Computed values

In the lab, unstrained Al2Ti (Cmmm) shows a volume of 16.09 Å³/atom (diffraction). Within PET-OMAD-S (machine-learned potential), Al₂Ti (No. 141) (+1% biaxial strain in the (001) plane) is found to have a volume of 15.8 Å³/atom. Al₂AgMg₈ (No. 71) was studied in r²SCAN, where its volume equals 20.8 Å³/atom. InAl4As3Bi2 (Imm2) was studied in PET-OMAD-S (machine-learned potential), where its volume equals 27.3 Å³/atom. B2 AlRh (No. 221) (-2% uniaxial strain along [110]) was studied in vdW-DF-cx, where its volume equals 13.3 Å³/atom. Rh3Ni3Ag2Al8 (P4/mmm) was studied in r²SCAN, where its volume equals 13.4 Å³/atom. Ti5Ta (P-1) was studied in HSE, where its volume equals 17.4 Å³/atom. Within GGA-PBEsol, Sn₃NiFe₂ (No. 65) is found to have a volume of 16.9 Å³/atom. chalcopyrite CuBSe₂ (-3% biaxial strain in the (001) plane) was studied in HSE, where its volume equals 16.5 Å³/atom. Al₃VTi₆ (No. 11) was studied in r²SCAN, where its volume equals 16.4 Å³/atom. Within r2SCAN+rVV10, CdI (No. 166) is found to have a volume of 37.0 Å³/atom. Within CHGNet 0.3.0 (machine-learned potential), La₃B₂C₂N₂ (No. 12) (+0.5% biaxial strain in the (100) plane) is found to have a volume of 16.2 Å³/atom. LaLuS3 (Pnma) was studied in r²SCAN, where its volume equals 24.4 Å³/atom. Zn₄RuSc (No. 216) was studied in r²SCAN, where its volume equals 14.3 Å³/atom. Au₄PdMg (No. 12) was studied in r²SCAN, where its volume equals 16.9 Å³/atom. Within r²SCAN, Rb3LaAs2O6 (P-3m1) is found to have a volume of 20.0 Å³/atom. Zn₂Au₂PdLa (No. 65) was studied in r²SCAN, where its volume equals 19.2 Å³/atom.